BrGe2I7Li4 (No. 6) by DFT-HSE06 → calculated band gap 1.84 eV
AlRu2Y2(11-1) surface (No. 15) by RPBE (remark: on (11−1), nearest to Ru) → barrier to splitting gaseous N2 in RPBE 0.09 eV, barrier to splitting adsorbed N2 in RPBE 1.26 eV, transition-state energy for splitting N2 in RPBE 0.09 eV, energy of N2's fragments side by side in RPBE -1.36 eV
Al2Ca3Mg3Pd (No. 189), wavelength: 532, thickness: 10 by DFT-r2SCAN → chroma C* 1, share of sunlight that a flat surface absorbs 29 %, transmittance of daylight through a film 10 nm thick 34 %, width of the hyperbolic range of photon energy 0.00 eV, contrast of the reflectance between polarisations at 532 nm 21 points
KO3Br (R3m) by LAK (remark: doubtful: it includes the strain energy of another functional's geometry) → formation energy -0.80 eV/atom; vs experiment: formation enthalpy = -360.2 kJ/mol (298 K)
AlHf2 (No. 140) by DFT-PBE → volume 20.4 Å³/atom
beryllium molybdate (No. 216) by PET-OMat-S (machine-learned potential) → volume 20.0 Å³/atom
As2OSi2 (No. 36) by DFT-PBEsol → transverse speed of sound in a polycrystal 2.828 km/s, elastic Debye temperature 341.9 K
alpha-calcium, biaxially strained by +2% in the (111) plane by DFT-PBE → energy relative to the unstrained cell 4.444 meV/atom, mean in-plane stress, positive in tension 0.933 GPa
CsInO2 (No. 122) by DFT-HSE06 → calculated least direct gap 3.41 eV
Cl3RaTl (No. 62) by DFT-r2SCAN → density 5.20 g/cm³, energy above competing phases 49 meV/atom, cohesive energy 3.65 eV/atom
AlBN2 (No. 115) by PET-MAD-S 1.6+D3(BJ) (machine-learned potential) → lowest optical phonon at the zone centre (negative if imaginary) 448.3 cm⁻¹
ReTe2W (No. 6) by a sum over the Fermi surface (r2SCAN on LDA's structure, without spin-orbit coupling) → mean plasma frequency 1.80 eV, lowest plasma frequency of any direction 0.21 eV, highest plasma frequency of any direction 3.10 eV, root-mean-square Fermi velocity 4.08 10⁵ m/s, resistivity times mean free path 66.9 10⁻¹⁶ Ω m², resistivity times mean free path, along the best axis 22.9 10⁻¹⁶ Ω m²
wurtzite boron phosphide, biaxially strained by +2% in the (0001) plane by PBE+D3 → lowest optical phonon at the zone centre (negative if imaginary) 210.5 cm⁻¹
In3Th5 (No. 193) by DFT-r2SCAN → formation energy -0.26 eV/atom
zinc blende gallium arsenide (No. 216) by DFT-PBEsol → lattice constant a 5.690 Å, density 5.216 g/cm³, mean distance to the nearest neighbour 2.464 Å, shortest distance from Ga to its first shell of neighbours 2.464 Å, longest distance from Ga to its first shell of neighbours 2.464 Å; vs experiment: a = 5.654 Å (zinc blende, 300 K), density = 5.3 g/cm³ (zincblende, 300 K)
Ca3Cl2Fe2O5 (No. 139) by r2SCAN+U → calculated least direct gap 2.68 eV; vs experiment: optical gap = 2.08 eV (from a direct-gap Tauc fit, at an unstated temperature, by optical absorption)